Calculated properties

* Ba4MgTe5 (space group R-3m): HSE06 hybrid DFT volume 40 Å3/atom
* tetragonal ordered PtCoSi<sub>0.5</sub>Ge<sub>0.5</sub> (space group P4mm, No. 99), substitutional Ni impurity at the Co site (NiCo), 12.5% Ni doping: PBEsol+DMFT largest paramagnetic-state d-shell local moment at long times 0.493 μ_B, highest instantaneous on-site magnetic moment of the d electrons 1.436 μ_B
* tetragonal Pd<sub>2</sub>LaSi<sub>2</sub> (space group I4/mmm, No. 139): r2SCAN meta-GGA plasma energy ħω_p along a 4.6 eV, ħω_p,c 6.3 eV
* orthorhombic AlGa<sub>2</sub>Mn<sub>3</sub> (space group Cmmm, No. 65), shear strain of +1.5% between the [010] and [001] directions: PET-OMat-S (machine-learned potential) lowest optical phonon frequency at Γ (imaginary shown as negative) 147.9 cm⁻¹
* monoclinic InAgAu<sub>4</sub> (space group C2/m, No. 12), uniaxial [001] strain of +1.6%: PET-OMAD-S (machine-learned potential) lowest optical phonon frequency at Γ (imaginary shown as negative) 50.57 cm⁻¹
* trigonal V<sub>2</sub>TiSi<sub>2</sub>C<sub>5</sub> (space group P3m1, No. 156): PET-MAD-S 1.6 (machine-learned potential) C<sub>44</sub> 81.54 GPa, Poisson's ratio (Voigt–Reuss–Hill average) 0.272, polycrystalline longitudinal elastic wave velocity v<sub>l</sub> 9.358 km s⁻¹, transverse elastic wave velocity in the polycrystal 5.235 km s⁻¹, Debye temperature Θ<sub>D</sub> from the average sound velocity 772.9 K
* defect chalcopyrite cadmium aluminum selenide: r2SCAN+rVV10 convex hull distance ΔE<sub>hull</sub> 0.0 meV per atom, atomisation energy per atom 3.76 eV per atom, theoretical density 4.48 g/cm^3 [expt.: density 4.54 g/cm³ (defect chalcopyrite)]
* monoclinic Al<sub>2</sub>LaSr<sub>2</sub>Sb<sub>4</sub> (space group C2/m, No. 12): r2SCAN+rVV10 unscreened Drude plasma energy 2.47 eV, smallest principal value of unscreened ħω_p 1.14 eV, energy of the lowest plasmon mode 13.21 eV, solar absorptance of an opaque sample 61 %, fraction of daylight transmitted by a 10-nm-thick film 37 %, spectral width of the hyperbolic regime 0.57 eV
* trigonal Mn<sub>2</sub>CaTl<sub>3</sub>Cl<sub>9</sub> (space group P-3m1, No. 164): r2SCAN+U+rVV10 Mn–Cl nearest-neighbor distance 2.47 Å, Ca–Cl nearest-neighbor distance 2.65 Å, Tl–Cl nearest-neighbor distance 3.46 Å
* triclinic C<sub>12</sub>H<sub>10</sub>Br<sub>4</sub>Hg<sub>2</sub>N<sub>4</sub> (space group P-1, No. 2): r2SCAN+rVV10 K<sub>0</sub> 13 GPa
* tetragonal BiPdNb (space group I4/mmm, No. 139): r2SCAN meta-GGA CIELAB lightness 76, color coordinate a* 0.00, b* value 1, C* (CIELAB color) 1
* Lu2BiSbO6 (space group R3): DFT (PBEsol) lowest optical phonon frequency at Γ (imaginary shown as negative) 72.97 cm⁻¹, direction-averaged optical dielectric constant 5.095, zero-frequency electronic refractive index (directional average) 2.257, extraordinary minus ordinary refractive index -0.054
* monoclinic Pt<sub>2</sub>CuS<sub>4</sub> (space group P2/m, No. 10): r2SCAN+SOC (remark: The undoped crystal's own electrons and holes change the coefficient by 10 μV/K or more up to 10¹⁹ per cm³ at 600 K and up to 10²⁰ at 900 K, and the second set's often at heavier doping and lower temperature too. Those values, of which some even have their sign reversed, hang on the gap, and on giving electrons and holes the same relaxation time. r2SCAN usually makes a gap too narrow. HSE06 gives these bands a gap of 0.98 eV) largest principal value of the undoped σ/τ tensor at room temperature 0.0033 ×10¹⁸ per Ω m s, largest principal value of the undoped σ/τ tensor at 600 K 0.30 ×10¹⁸ per Ω m s, largest principal value of the undoped σ/τ tensor at 900 K 2.0 ×10¹⁸ per Ω m s, undoped electrical conductivity over relaxation time along the second principal axis at room temperature 0.0022 ×10¹⁸ per Ω m s, undoped electrical conductivity over relaxation time along the second principal axis at 600 K 0.19 ×10¹⁸ per Ω m s, undoped electrical conductivity over relaxation time along the second principal axis at 900 K 1.2 ×10¹⁸ per Ω m s
* chalcopyrite zinc silicon diarsenide, geometry optimized with r2SCAN: r2SCAN with independent particles and r2SCAN's gap (remark: at long wavelengths) RI 3.34, double refraction 0.0249 [expt.: refractive index 3.1 (experimental value quoted from a compilation)]
* Mn3Fe2Nb(PO4)6 (space group P1): HSE06 hybrid DFT calculated direct band gap 1.69 eV
* orthorhombic Ga<sub>2</sub>Ag<sub>4</sub>Ba (space group Cmmm, No. 65): r2SCAN meta-GGA (remark: metallic, and in good metals electrons carry most of the heat) Pugh's ratio B/G 2.51, longitudinal speed of sound 3.49 km s⁻¹, v<sub>t</sub> 1.78 km s⁻¹, Debye sound velocity v<sub>D</sub> 1.99 km s⁻¹, characteristic Debye temperature Θ 213 K, κ<sub>L</sub>,min 0.50 W/(m K)
* orthorhombic Cs<sub>2</sub>Se<sub>2</sub> (space group Pbam, No. 55): r2SCAN+rVV10 avg. Bader vol. (Cs) 35.6 Å^3, avg. Bader vol. (Se) 38.5 Å^3
* hexagonal lead(II) selenide (space group P6<sub>3</sub>mc, No. 186), holes: HSE06+SOC maximum S²σ/τ at room temperature for abs(S) ≥ 100 μV/K 2.0 ×10¹⁰ W/(m K² s), maximum S²σ/τ at 600 K for abs(S) ≥ 100 μV/K 17 ×10¹⁰ W/(m K² s), maximum S²σ/τ at 900 K for abs(S) ≥ 100 μV/K 35 ×10¹⁰ W/(m K² s)
* PdSnSe4 (space group C2/m): r2SCAN+SOC (remark: The undoped crystal's own electrons and holes change the coefficient by 10 μV/K or more up to 10¹⁹ per cm³ at 300 K, up to 10¹⁹ at 600 K and up to 10²⁰ at 900 K, and the second set's often at heavier doping and lower temperature too. Those values, of which some even have their sign reversed, hang on the gap, and on giving electrons and holes the same relaxation time. r2SCAN usually makes a gap too narrow. HSE06 gives these bands a gap of 0.32 eV) carrier concentration n = p in the undoped material at room temperature 2.5e+18 cm⁻³, carrier concentration n = p in the undoped material at 600 K 2e+19 cm⁻³, carrier concentration n = p in the undoped material at 900 K 5.7e+19 cm⁻³
* La6Rh3Ag (space group P21/m): r2SCAN meta-GGA Ag 4d PDOS per atom integrated over occupied states 9.7, centre of gravity of the occupied Ag 4d states with respect to the Fermi energy -5.17 eV
* alpha-Bi<sub>2</sub>Pd: r2SCAN meta-GGA Drude plasma frequency 4.69 eV, square root of the mean-square Fermi velocity 7.69 ×10⁵ m/s, λ × ρ<sub>0</sub> 18.0 ×10⁻¹⁶ Ω m², smallest principal plasma frequency 4.05 eV, maximum plasma energy ħω_p 5.04 eV, ρλ along the most favorable axis 15.7 ×10⁻¹⁶ Ω m²
* (10-10)-oriented rhombohedral Pt<sub>3</sub>B<sub>2</sub> surface (space group R-3c, No. 167), slab thickness = 5.1 Å: MGGAC (remark: doubtful) electronic DOS in a window of about ±0.2 eV centered on the Fermi energy 0.293 states/eV per atom
* monoclinic YEuF<sub>5</sub> (space group C2/c, No. 15): r2SCAN meta-GGA convex hull distance ΔE<sub>hull</sub> 0.0 meV per atom, atomisation energy per atom 5.85 eV per atom, theoretical density 5.85 g/cm^3
* orthorhombic CaGe<sub>2</sub>O<sub>5</sub>, (Ca_Ge + Ge_Ca) defect complex, charge: 0: r2SCAN meta-GGA energy required to interchange two atoms on nearby lattice sites 4.62 eV
* Ba2CdB2O6 (space group C2/m): RS-DDH calculated band gap 6.2 eV
* monoclinic AgZr<sub>2</sub>Sc (space group Cm, No. 8): r2SCAN meta-GGA DOS at the Fermi level 0.80 per eV per atom
* orthorhombic ScNaSiO<sub>4</sub> (space group Pnma, No. 62): r2SCAN meta-GGA DOS effective mass m<sub>d</sub>* of the conduction band 1.6 mₑ, effective density of states at the conduction band edge at room temperature 4.9e+19 cm⁻³, energy separation to the next conduction band 0.13 eV, m<sub>h</sub> 3.5 mₑ, m*<sub>DOS</sub>,h 7.5 mₑ, effective density of states in the valence band at room temperature 5.2e+20 cm⁻³
* InGaAs<sub>2</sub>(100) [P-4m2] [zincblende (110)] on a GaAs(110) [F-43m] substrate: r2SCAN+rVV10 with HSE06 band edges (remark: not checked against measurements) VBO (InGaAs<sub>2</sub> relative to GaAs) 0.14 eV, CBO (InGaAs<sub>2</sub> relative to GaAs) -0.61 eV
* orthorhombic Sn<sub>2</sub>BaO<sub>3</sub> (space group Pnna, No. 52): r2SCAN meta-GGA heat of formation -2.0 eV per atom
* PbO2 (space group Fm-3m): r2SCAN meta-GGA K<sub>0</sub> 162 GPa [expt.: bulk modulus 181 GPa (CaF2 type)]
* BaCu6Al12 (space group R-3m): r2SCAN meta-GGA volume 17 Å3/atom
* tetragonal Sr<sub>4</sub>As<sub>2</sub>O (space group I4/mmm, No. 139), missing As atom (VAs): r2SCAN+rVV10 with HSE06 band edges (remark: further charges may be stable) zero-phonon line (ZPL) for electron capture at q = +2 0.92 eV, relaxation energy E<sub>rel</sub> (electron capture, initial charge +2) 0.44 eV, mean phonon energy ħω for electron capture at q = +2 26 meV, HR factor S, lower limit (e⁻ capture, charge state +2) 17.2, configuration-coordinate crossing-point barrier for electron capture by the +2 charge state 0.13 eV, PL peak position for radiative electron capture by the +2 charge state 0.48 eV